Computed values

KScTi2O6 [R-3] by PBE0 => calculated band-gap energy 6.0 eV
ordered In0.8Ga0.2As0.2Sb0.8 [R3m], at p = 4.5 GPa by r2SCAN => calculated band-gap energy 0.0 eV
RuAsO4 [I41md] by HSE06 => calculated band-gap energy 0.0 eV
C8H12BClN4Se2Zn [P-1] by HSE06 => calculated band-gap energy 4.3 eV
SrIn2O4 [Pnma], -1.6% (001) biaxial strain by PBE0 => calculated band-gap energy 4.4 eV; vs measured: unstrained SrIn2O4 (tunnel structure, Pnma): band gap 3.6 eV
Sr3Au4Ga2 [C2/m] by r2SCAN => calculated band-gap energy 0.0 eV
PdRhTe [Pnma] by HSE06 => calculated band-gap energy 0.0 eV
CaAlSiH [P3m1] by HSE06 => calculated band-gap energy 0.9 eV
CaGeSeO6 (11-20) [P312], thickness t = 7.3 Å by HISS+SOC => calculated band-gap energy 5.0 eV
TlOCl [Pmmn] by r²SCAN+rVV10 => calculated band-gap energy 1.1 eV
Mn2CuPdNi2 [P4/mmm], at p = 4 GPa by PBEsol => calculated band-gap energy 0.0 eV
Zr2TiSe4 [C2/m] by HSE06 => calculated band-gap energy 0.0 eV
Nb2Si3C5 [P3m1] by HSE06 => calculated band-gap energy 0.0 eV
CuUCl6 [Cm] by HSE06 => calculated band-gap energy 2.5 eV
ordered In0.4Ga0.6P0.4Sb0.6 [R3m] by r²SCANh (remark: doubtful: the run may have ended in a false, metastable or unconverged electronic or spin state) => calculated band-gap energy 0.2 eV
Fr2HgSe [Fm-3m] by r²SCAN+rVV10 => calculated band-gap energy 1.9 eV
CdSe0.932O0.068 [P63mc], chemically disordered alloy by HSE06 => calculated band-gap energy 1.3 eV
LaMgNi10 [Pmmm] by r2SCAN => calculated band-gap energy 0.0 eV
ordered GeS0.5Se0.25Te0.25 [P4mm] by v2-sregTM => calculated band-gap energy 0.3 eV
Sr2CuTiSe5 [Cmc21] by HSE06 => calculated band-gap energy 0.0 eV
RbCrF6 [R-3], -2.4% (0001) biaxial strain by HSEsol => calculated band-gap energy 2.8 eV
Ta2Nb2VN5 [P-6m2] by HSE06 => calculated band-gap energy 0.0 eV
ordered Cd0.5Zn0.5Te0.5S0.5 [R3m] by HSE06 with spin-orbit coupling => calculated band-gap energy 1.2 eV
TiPdGe [P63mc] by r²SCAN+rVV10 => calculated band-gap energy 0.0 eV
K2IrH2F8 [P21/c] by HSE06 => calculated band-gap energy 2.4 eV
defect chalcopyrite CdIn2Te4 [I-4], on the r2SCAN+rVV10 structure by QSGW with the vertex => calculated band-gap energy 1.9 eV; vs measured: band gap 1.15 eV (indirect)
SnO [Pmn21], -1% (100) biaxial strain by LDA (VWN) => calculated band-gap energy 1.3 eV; vs measured: unstrained SnO (P4/nmm): band gap 0.7 eV
Mg3Si4O10(OH)2 [P-1] by HSE06 => calculated band-gap energy 7.3 eV
MnPdSb4 [P2/m], +−+− spin arrangement by HSEsol => calculated band-gap energy 0.0 eV
TaWMo2P4 [Fmm2] by HSE06 => calculated band-gap energy 0.0 eV
MnFe7 [I4/mmm] by r2SCAN => calculated band-gap energy 0.0 eV
AgAlS2 [P3m1] by r²SCAN+D3(BJ) => calculated band-gap energy 2.4 eV; vs measured: AgAlS2 (I-42d): band gap 3.13 eV (single crystal, room-temperature gap)